r2SCAN+U predicts that monoclinic Na₂LiNpCl₈ [P2/m, monoclinic] has a net magnetization of 0.2 μ_B/atom.
r2SCAN+rVV10 predicts that cubic PaN (100) on a cubic LaN (100) substrate has a shortest nearest-neighbor distance across the interface of 2.15 Å and an interfacial dipole of 1.04 eV.
r2SCAN+rVV10 gives BaGaAs [C2/m] a Re(ε) at 633 nm of 11 and an ε2 at 633 nm of 7.1.
PET-OMat-S (machine-learned potential) gives tetragonal Be₂SnSiAs₄ [I4̄, tetragonal] ((110)-plane biaxial strain: +1.6%) (remark: without LO-TO splitting) a highest-frequency Γ mode without LO–TO splitting of 519 cm⁻¹.
rev-vdW-DF2 predicts that alpha-mercury sulfide has a V/N of 24 Å3/atom. When it is measured, the volume is 23.55 Å³/atom (diffraction).
r²SCAN gives monoclinic Ba₃Ag₄Au₂ [C2/m, monoclinic] a computed band gap in the presence of spin-orbit coupling of 0.00 eV.
r²SCAN gives tetragonal AgAl₃As₂Se₂ [P4̄m2, tetragonal] a no of 2.649 and a refractive index for light polarized along the c axis of 2.671.
r²SCAN gives the hexagonal Sc₂InO(101̄1) surface [P6₃/mmc, hexagonal] a surface energy γ of 1.1 J/m².
r2SCAN+rVV10 predicts that Se₃₉S₃₁Ge₂₃As₇ glass (remark: a learned potential made the glass; its conductivities tend to be high) has a Cahill minimum lattice thermal conductivity at room temperature of 0.28 W m⁻¹ K⁻¹, a Cahill-Pohl minimum thermal conductivity at high temperature of 0.28 W m⁻¹ K⁻¹, a vL of 2.28 km/s and a S-wave velocity of 1.28 km/s.
PBEsol predicts that trigonal Na₃In₂GaO₆ [P3̄1m, trigonal] (uniaxial strain ∥ [0001]: +2%, transverse dimensions constant) has a wavenumber of the lowest-lying optical phonon at the Brillouin zone centre (negative if imaginary) of 71.44 cm⁻¹, an average electronic part of the relative permittivity of 3.855, an orientationally averaged refractive index in the long-wavelength limit of 1.964 and an optical birefringence (extraordinary minus ordinary) of -0.221.
HSE06+D3 gives C6H8N10O10 [P-1] (at 3 GPa) a maximum distance from H to its first-shell neighbors of 1.027 Å and a dilatation ΔV/V of -11.26 %.
r²SCAN predicts that orthorhombic Y₂PdPt [Pmn2₁, orthorhombic] has a computed energy band gap of 0.0 eV.
r²SCAN gives orthorhombic LuNiSn [Pnma, orthorhombic] a ⟨q_Bader⟩(Lu) of 1.59 e, a ⟨q_Bader⟩(Ni) of -0.90 e and a ⟨q_Bader⟩(Sn) of -0.69 e.
r²SCAN predicts that trigonal Al₃P₂Sb [P3m1, trigonal] (uniaxial strain ∥ [112̄0]: -2.4%, transverse dimensions constant) has a computed smallest direct gap of 1.093 eV.
r²SCAN gives monoclinic BaAuO₂ [C2/m, monoclinic] an average second-order on-site IFC of Ba atoms of 85 N/m, an average second-order on-site IFC of Au atoms of 295 N/m and an average second-order on-site IFC of O atoms of 155 N/m.
r²SCAN gives tetragonal CuGa₅Se₈ [P4̄2m, tetragonal] (remark: without LO-TO splitting) a highest-frequency Γ mode without LO–TO splitting of 286 cm⁻¹.
r²SCAN gives tetragonal VMn₂Zn [P4/mmm, tetragonal] a Re(ε) at 633 nm of 5.6 and an ε2 at 633 nm of 20.
MACE-MPA-0 (machine-learned potential) gives SrMgCuGa [R3m] a wavenumber of the lowest-lying optical phonon at the Brillouin zone centre (negative if imaginary) of 67.69 cm⁻¹.
r²SCAN gives tetragonal MgHf₂ [I4/mmm, tetragonal] a plasma energy of 2.85 eV, a square root of the mean-square Fermi velocity of 3.78 ×10⁵ m/s, a ρ0λ product of 27.3 ×10⁻¹⁶ Ω m², a minimum plasma energy ħω_p of 2.18 eV, a ħω_p (max) of 3.14 eV and a ρλ product along the best axis of 22.3 ×10⁻¹⁶ Ω m².
PBEsol predicts that a V_Al (q = 0) center in orthorhombic Al₇Zr₁₈N₁₂ [Pmma, orthorhombic] has a change in net spin moment caused by a single vacancy of 0.00 μB.
r²SCAN predicts that orthorhombic MgRh₂O₄ [Pnma, orthorhombic] has an electron effective mass along the a axis of 1.0 m_0, an electron m* (∥ b) of 1.5 m_0 and a c-axis electron effective mass of 2.3 m_0.
r²SCAN predicts that monoclinic Mg₂Pd₄Ga₃ [C2/m, monoclinic] has a product of resistivity and electron mean free path along the least favourable axis of 15.3 ×10⁻¹⁶ Ω m².
r²SCAN predicts that orthorhombic BaPd₅Ga₃ [Cmcm, orthorhombic] has an interband ε2 averaged over 800–2500 nm of 41.
r²SCAN predicts that orthorhombic Ti₃CuC [Cmcm, orthorhombic] has an Im ε_inter at ħω = 3 eV of 13 and an Im ε_inter at ħω = 5 eV of 9.1.